Simulation summary

| Compound | Symmetry | Theory | Remark | Result | experimental value |
|---|---|---|---|---|---|
| Li3Mn4O8 | C2/m, No. 12 | HSE06 | - | max abs(m) in Mn atomic spheres 3.32 μ_B | - |
| SrTiOsO6 | C2, No. 5 | HSE06 | - | max abs(m) in Os atomic spheres 0.85 μ_B | - |
| FrFe2F6 | I41/amd | HSE06 | - | max abs(m) in Fe atomic spheres 3.84 μ_B; max abs(m) in F atomic spheres 0.11 μ_B | - |
| Cs2Li2RhO4 | Immm, No. 71 | HSE06 | - | max abs(m) in Rh atomic spheres 0.52 μ_B; max abs(m) in O atomic spheres 0.17 μ_B | - |
| RbCo2PdBr8 | P-1, No. 2 | HSE06 | - | max abs(m) in Co atomic spheres 2.56 μ_B; max abs(m) in Pd atomic spheres 0.48 μ_B | - |
| Na4Ni3Sb2O10 | C2/m | HSE06 | - | max abs(m) in Ni atomic spheres 1.70 μ_B | - |
| KNa2TiCl6 | P1, No. 1 | HSE06 | - | max abs(m) in Ti atomic spheres 0.83 μ_B | - |
| Pd(O2)Cl2 | P-1, No. 2 | HSE06 | - | max abs(m) in O atomic spheres 0.57 μ_B | - |
| MgMnVO4 | C2221, No. 20 | HSE06 | - | max abs(m) in Mn atomic spheres 4.03 μ_B; max abs(m) in V atomic spheres 0.83 μ_B | - |
| Li2NiCo(PO4)2 | P21/m, No. 11 | HSE06 | - | max abs(m) in Co atomic spheres 2.63 μ_B; max abs(m) in Ni atomic spheres 1.74 μ_B | - |
| Rb2PbNiBr6 | Fm-3m, No. 225 | HSE06 | - | max abs(m) in Ni atomic spheres 1.62 μ_B | - |
| NdSmBr5 | P21/m, No. 11 | HSE06 | 4f moments left out | max abs(m) in Sm atomic spheres 0.17 μ_B; max abs(m) in Nd atomic spheres 0.16 μ_B | - |
| MnHPO3 | P21/c, No. 14 | HSE06 | - | max abs(m) in Mn atomic spheres 4.21 μ_B | - |
| RbMnPO4 | P21 | HSE06 | - | max abs(m) in Mn atomic spheres 4.12 μ_B | ordered moment = 4.21 μB (for Mn, 2 K, neutron powder diffraction) |